Crystal; Symmetry; System; Functional; Remark; Computed smallest direct gap [eV]; measured
zinc oxide (ZnO); I4/m, no. 87; -; DFT (PBEsol); -; 1.098; ZnO (P63mc): band gap 3.2 eV (bulk)
hexagonal beryllium nitride; -; -; N12-SX; -; 6.149; Be3N2 (Ia-3): band gap 3.8 eV (film, ellipsometry)
valentinite (antimony trioxide); -; (001) facet, 8.1 Å thick; DFT (PBEsol); -; 2.141; Sb2O3 (Pccn): optical gap 3.32 eV (taking the transition as direct, at an unstated temperature, by diffuse reflectance, on a powder)
nitrosyl fluoride (NOF); P212121, no. 19; under 3 GPa; GW (G0W0 from LDA); doubtful: the cells may differ in a second way, such as a distortion that only some of them made, so their differences needn't come from the stated change; 4.943; -
SrCaHgP2; Cmc21; (010) surface, 8.3 Å film; DFT (PBEsol); -; 0.538; -
ordered Mg0.5Zn0.5Se0.5S0.5; P1, no. 1; -2.4% isotropic strain within the (001) plane; hybrid DFT (HSE06); -; 2.871; -
H1 Hg1 I1; P1, no. 1; atomically thin sheet, 1L; GLLB-SC; -; 2.823; -
Ag3 As2 Na3; R-3m, no. 166; -; B1WC; -; 1.292; -